compound & space group & theory & remark & result & experiment \\
\hline
Ga5ZnCo4 & P4/mmm & r2SCAN & - & volume dependence of the magnetic moment, ∂ln m/∂ln V 1.64; modulus of hydrostatic compression 146 GPa & - \\
MnAgS2 & P63/mmc & r2SCAN & - & volume dependence of the magnetic moment, ∂ln m/∂ln V 0.57; modulus of hydrostatic compression 56.4 GPa & - \\
Ga5Co6Cr & Cmmm & r2SCAN & - & volume dependence of the magnetic moment, ∂ln m/∂ln V 1.90; modulus of hydrostatic compression 182 GPa & - \\
Fe2KRbP2 & P4mm & r²SCAN+rVV10 & - & volume dependence of the magnetic moment, ∂ln m/∂ln V 0.31; modulus of hydrostatic compression 12.9 GPa & - \\
NASICON-type MnTi4P6O24 & - & r²SCAN+U & - & volume dependence of the magnetic moment, ∂ln m/∂ln V 0.00; modulus of hydrostatic compression 113 GPa & - \\
Ho6Co2Al & Immm & r2SCAN & 4f moments left out & volume dependence of the magnetic moment, ∂ln m/∂ln V 8.69; modulus of hydrostatic compression 56.6 GPa & - \\
Sn3Sc5Si & P63/mcm & r2SCAN & - & volume dependence of the magnetic moment, ∂ln m/∂ln V 2.42; modulus of hydrostatic compression 76.2 GPa & - \\
CoFe6 & I4/mmm & r2SCAN & - & volume dependence of the magnetic moment, ∂ln m/∂ln V 0.52 & - \\
Co2Zr3 & C2/m & r2SCAN & - & volume dependence of the magnetic moment, ∂ln m/∂ln V 3.28 & - \\
AlMnCrC & P-3m1 & r2SCAN & - & volume dependence of the magnetic moment, ∂ln m/∂ln V 3.01; modulus of hydrostatic compression 169 GPa & - \\
Co8FeZr3 & R3m & r2SCAN & - & volume dependence of the magnetic moment, ∂ln m/∂ln V 1.03; modulus of hydrostatic compression 172 GPa & - \\
molybdenum(V) oxide & I-4 & r²SCAN+U & - & volume dependence of the magnetic moment, ∂ln m/∂ln V 1.37; modulus of hydrostatic compression 145 GPa & - \\
LuCrB4 & Pbam & r2SCAN & - & volume dependence of the magnetic moment, ∂ln m/∂ln V 2.31; modulus of hydrostatic compression 210 GPa & - \\
Fe4TiSi2 & P42/mnm & r2SCAN & - & volume dependence of the magnetic moment, ∂ln m/∂ln V 1.32; modulus of hydrostatic compression 149 GPa & - \\
AgCo2Sc8 & Imm2 & r2SCAN & - & volume dependence of the magnetic moment, ∂ln m/∂ln V 4.21; modulus of hydrostatic compression 69.7 GPa & - \\
FeYB2 & Pnma & r2SCAN & - & volume dependence of the magnetic moment, ∂ln m/∂ln V 2.20; modulus of hydrostatic compression 133 GPa & - \\
MnTa2B2 & P4/mbm & r2SCAN & - & volume dependence of the magnetic moment, ∂ln m/∂ln V 8.08; modulus of hydrostatic compression 255 GPa & - \\
europium titanium oxide & Pm-3m & r2SCAN & - & volume dependence of the magnetic moment, ∂ln m/∂ln V 0.02; modulus of hydrostatic compression 195 GPa & bulk modulus 180.9 GPa (cubic perovskite, powder, 300 K, high-pressure x-ray diffraction) \\
Ni5FeP & P4/mmm & r2SCAN & - & volume dependence of the magnetic moment, ∂ln m/∂ln V 0.59; modulus of hydrostatic compression 207 GPa & - \\
Pt3Ni4 & I4/mmm & r2SCAN & - & volume dependence of the magnetic moment, ∂ln m/∂ln V 1.07; modulus of hydrostatic compression 230 GPa & - \\
FeMo2W & Cmmm & r2SCAN & - & volume dependence of the magnetic moment, ∂ln m/∂ln V 1.06; modulus of hydrostatic compression 246 GPa & - \\
ZnCa8Sr2 & C2/m & r2SCAN & - & volume dependence of the magnetic moment, ∂ln m/∂ln V -0.34; modulus of hydrostatic compression 16.4 GPa & - \\
TlCdPr & P63/mmc & r2SCAN & 4f moments left out & volume dependence of the magnetic moment, ∂ln m/∂ln V -2.70; modulus of hydrostatic compression 55.3 GPa & - \\
CrTaP & P-62m & r2SCAN & - & volume dependence of the magnetic moment, ∂ln m/∂ln V 3.80; modulus of hydrostatic compression 215 GPa & - \\